Simulation summary

[MACE-MPA-0 (machine-learned potential)] ReNa2Se4 (P-62m) (remark: doubtful: it relaxed to a cell whose proportions differ from the given one's by over 8%): ΔE_f = -0.44 eV atom⁻¹
[MACE-MPA-0 (machine-learned potential)] Ge, at p = 2 GPa: volume per atom = 22.8 Å³ per atom; vs expt.: Ge (Fd-3m) at ambient pressure: volume 22.64 Å³/atom (298 K, diffraction)
[phonons alone in PBEsol, at 300 K] Pd2MgLi (P4/mmm): electronic mean free path ℓ at T = 300 K = 47.1 nm
[r²SCAN] AlIn4Pt4 (R-3m): ΔE_f = -0.61 eV atom⁻¹
[HSE] WGdRa2O6 (P63/mmc): computed E_g = 2.11 eV
[r²SCAN+rVV10] AgPdSb (F-43m): volume per atom = 20.5 Å³ per atom
[r²SCAN+rVV10] Hg3ReO6 (P-1): shear elastic modulus = 6.4 GPa, E = 17.8 GPa
[r²SCAN] scheelite-type ZrSiO4: net spin moment = 0.00 μ_B/atom
[r²SCAN+rVV10] CuNaTe (P4/nmm): ΔE_f = -0.57 eV atom⁻¹
[GGA-PBE] LuTlS2 (R-3m): volumetric mass density = 7.22 g/cm3, energy above the convex hull of competing phases = -57 meV atom⁻¹, cohesive energy = 4.53 eV atom⁻¹
[GGA-PBE] NaCl-type AlAs: volume per atom = 18.7 Å³ per atom; vs expt.: AlAs (F-43m): volume 22.67 Å³/atom (diffraction)
[HSE] AgLuS2 (R-3m): computed E_g = 3.07 eV
[HSE] ZnK2O2 (Ibam): computed E_g = 3.72 eV
[HSE06+D3] WO2I2 (C2/c): computed minimum vertical gap between the valence and conduction bands = 0.74 eV, computed band gap with SOC = 0.46 eV, volumetric mass density = 6.48 g/cm3, energy above the convex hull of competing phases = -16 meV atom⁻¹; vs expt.: WO2I2 (phase not stated): density 6.39 g/cm³
[r²SCAN+D3] RbBr·H2O (Pmma): net spin moment = 0.00 μ_B/atom
[GGA-PBE] BaAg2GeSe4 (I222): computed minimum vertical gap between the valence and conduction bands = 0.22 eV; vs expt.: band gap 1.57 eV (298 K, diffuse reflectance)
[r²SCAN] TlCsF4 (Amm2): volume per atom = 22.1 Å³ per atom
[DFT-LDA] Al6P5As (C222): computed smallest direct gap = 1.432 eV
[r²SCAN] ZnPdBa7 (C2/m): volumetric mass density = 4.11 g/cm3, cohesive energy = 2.36 eV atom⁻¹
[GGA-PBEsol] VHfP (I4/mmm): volumetric mass density = 9.82 g/cm3, total DOS at the Fermi energy = 0.63 per eV per atom
[EAM (force field)] L10 AuCu (P4/mmm), +1.5% biaxial strain in the (001) plane (remark: without LO-TO splitting): highest Γ-point phonon frequency = 198 cm⁻¹
[PET-MAD-S 1.6 (machine-learned potential)] delta′-NbN (P63/mmc), -2% biaxial strain in the (0001) plane (remark: without LO-TO splitting): highest Γ-point phonon frequency = 680 cm⁻¹
[r²SCAN+rVV10] Mg3Bi6Te2Br8 (P-1): ΔE_f = -0.93 eV atom⁻¹
[GGA-PBEsol] W2VN3 (P-6m2): volume per atom = 9.5 Å³ per atom
[GGA-PBE] Rb2ThO3 (C2/m): volume per atom = 20.8 Å³ per atom
[r²SCAN] OH2BrCl3 (Cm): ΔE_f = -0.45 eV atom⁻¹
[r²SCAN] CuCsF3 (I4/mcm): volume per atom = 16.4 Å³ per atom
[a learned potential, quasi-harmonic to first order, on a structure that the potential relaxed and DFT didn't] Ni2LuYb (Fm-3m): direction-averaged linear CTE at 300 K (MLIP) = 12.7 ppm/°C, average linear CTE (300–1000 K, MLIP) = 12.9 ppm/°C, Grüneisen γ (300 K, ML potential) = 1.57, thermal pressure coefficient at 300 K from a machine-learning potential = 3.56 MPa/K, α_a(300 K) from a machine-learned interatomic potential = 12.7 ppm/°C, α_b (300 K, MLIP) = 12.7 ppm/°C
[GGA-PBEsol] GaBP2 (P-4m2): lowest zone-center optical phonon frequency (negative if imaginary) = 162.2 cm⁻¹
[GGA-PBEsol] SnAg2Na2 (R-3m), wavelength: 633, thickness: 10: CIELAB b* = -10, CIE 1976 a,b chroma = 17, solar absorption efficiency of a flat surface = 38 %, luminous transmittance in daylight (10 nm film) = 38 %, width of the hyperbolic energy window = 0.00 eV, reflectance difference between polarizations at 633 nm = 22 points
[r²SCAN+rVV10] Zn2CaSrF8 (I-4): volume per atom = 13.3 Å³ per atom
[r²SCAN] In2Au3 (P-3m1): volume per atom = 21.2 Å³ per atom